First-principles data

Q: What does r2SCAN+U give for BaMn2O(PO4)2 (space group C2)?
A: The theoretical direct gap Eg^dir is 1.78 eV.

Q: What does hybrid DFT (HSE06) give for Rb3WO3F3 (space group R3)?
A: The theoretical direct gap Eg^dir is 6.16 eV.

Task: estimate the hybrid DFT (HSE06) result for strontium bromide (space group Pbcn).
Answer: theoretical direct gap Eg^dir 5.77 eV

Q: What does hybrid DFT (HSE06) give for 15R-zinc(II) sulfide (space group R3m)?
A: The theoretical direct gap Eg^dir is 3.34 eV, the ρ is 4.05 g/cm³ and the formation energy with respect to competing phases is -603 meV per atom.
In the lab, ZnS (phase not stated) shows a density of 4 g/cm³ (pigment). In the lab, ZnS (sphalerite, F-43m) shows a band gap of 3.6 eV (at Γ).

Task: estimate the r2SCAN+rVV10 result for ordered K0.5Na0.5BeF3 (space group P1).
Answer: theoretical direct gap Eg^dir 7.94 eV

Q: What does r2SCAN+D4 give for zinc cyanamide (space group I-4m2)?
A: The theoretical direct gap Eg^dir is 4.03 eV.

Task: estimate the hybrid DFT (HSE06) result for Nb3N5 (space group Cmcm).
Answer: theoretical direct gap Eg^dir 1.97 eV

Task: estimate the r2SCANh result for melilite-type Sr2ZnGe2OS6.
Answer: theoretical direct gap Eg^dir 3.65 eV, ρ 3.57 g/cm³ and formation energy with respect to competing phases -39 meV per atom
Experiment gives it a band gap of 3.0 eV (optical) and a density of 3.61 g/cm³ (tetragonal, experimental density).